First-principles data

Compound, Symmetry, System, Theory, Remark, net magnetization [μB per atom], measured
K2Pu2Br7, Cmmm, -, r2SCAN+rVV10, -, 1.00, -
Y2TaPdS6, Pnnm, -, r2SCAN+rVV10, -, 0.00, -
Al2WCN2, P3m1, -, DFT (r2SCAN), -, 0.00, -
V2CrRh9, P4/mmm, on the lattice of V2CrCo9, DFT (r2SCAN), -, 0.11, -
Ba3InN3, #11, -, DFT (r2SCAN), -, 0.00, -
CsPrZnS3, Cmcm, -, r2SCAN+rVV10, 4f moments left out, 0.00, -
AsCrNi, #189, -, DFT (r2SCAN), -, 1.05, "net moment 0.37 μB/atom (at 4.2 K, from magnetisation, by an Arrott plot, on a polycrystal)"
FeNpO6Tl, #163, -, r2SCAN+U, -, 0.00, -
Sb4Si, #13, -, r2SCAN+rVV10, -, 0.00, -
Fe3GaSi2, P6/mmm, +0.8% biaxial strain in the (0001) plane, AM05, -, 0.00, -
BiTa4, #129, -, DFT (r2SCAN), -, 0.00, -
CrO(SeO4), P-1, -, DFT (r2SCAN), -, 0.00, -
In2O6SnTa2, #12, -, hybrid DFT (HSE06), -, 0.00, -
AgCu2Ni3, #164, in the CoNi3Cu2 lattice, hybrid DFT (HSE06), doubtful: the cell isn't fully relaxed, 0.43, -
Si3Sn, #1, -, DFT (r2SCAN), -, 0.00, -
Tl2Mn(H2P2O7)2·2H2O, #2, -, r2SCAN+U, -, 0.16, -